Simulation summary

compound & space group & case & functional & atomic volume [Å3/atom] & expt. \\
\hline
C2H4N4O3S & P21/c & - & r2SCAN+rVV10 & 10.2 & volume = 10.69 Å³/atom (120 K, diffraction) \\
MnO2 & R-3m & - & r2SCAN+U+rVV10 & 10.4 & MnO2 (P42/mnm): volume = 9.26 Å³/atom (diffraction) \\
Ba2Mo2PO5 & P4/mmm & - & HSE12s & 14.2 & - \\
bytízite (Cu3SbSe3) & - & - & optB88-vdW & 21.2 & volume = 20.70 Å³/atom (diffraction) \\
Mg4HfTiO8 & P-1 & - & r2SCAN & 12.1 & - \\
Co2ZnGa & P4/mmm & - & r2SCAN & 11.8 & - \\
Zn2Pb2SeS3 & Pm & - & OFR2 & 24.1 & - \\
NiHfAs2 & P4/nmm & - & r2SCAN & 15.9 & - \\
Fr2Cu3ZrF12 & R-3m & - & r2SCAN & 17.0 & - \\
WTiNb2C4 & P3m1 & - & PBEsol & 12.3 & - \\
ZrSi2Ge3 & P3m1 & - & HISS+SOC & 23.6 & - \\
LiY2Si2 & P4/mbm & - & AM05 & 20.8 & - \\
NbAs & I41md & [110] axis strained uniaxially by -2.25% & PBEsol & 17.0 & unstrained NbAs (I41md): volume = 17.39 Å³/atom (diffraction) \\
AgNCO & R3m & - & optB88-vdW & 15.2 & - \\
PtCaOF2 & P-3m1 & - & r2SCAN & 14.3 & - \\
GeSi2 & P3m1 & - & PBEsol & 20.8 & - \\
In4Au5AgSb4 & P-1 & - & PET-MAD-S 1.6 (machine-learned potential) & 24.2 & - \\
Cs2SrH4 & I4/mmm & - & PBEsol & 25.0 & - \\
Ta4BC2 & Cmcm & - & r2SCAN & 12.4 & - \\
AlGaNb & Cmcm & - & r2SCAN & 16.2 & - \\
PdMoNbTa & F-43m & - & MS2 & 16.4 & - \\
C8H10Cu2F4N4O2 & P21/c & - & r2SCAN+rVV10 & 9.0 & volume = 9.54 Å³/atom (293 K, diffraction) \\
Pt12Cr3Hf & P4/mmm & - & r2SCAN & 15.2 & - \\
Ho5Ge3C & P63/mcm & - & r2SCAN & 21.9 & - \\
Ga4AsBi3 & P-43m & - & r2SCAN & 29.5 & - \\
CuFeLaC & P4/nmm & - & r2SCAN & 15.2 & - \\
LuSc5Au6Sb8 & P1 & - & r2SCAN+rVV10 & 22.2 & - \\
BiAg3Se3 & R-3 & - & r2SCAN+rVV10 & 24.0 & - \\
Pd3CoFe2 & P2/m & - & PET-OMat-S (machine-learned potential) & 13.7 & - \\
Au2LaBa & Pmn21 & - & r2SCAN & 30.3 & - \\
SnZn2O4 & Pnma & - & HSE06 & 14.8 & - \\
AmP & Fm-3m & - & LDA & 21.6 & volume = 23.29 Å³/atom (diffraction) \\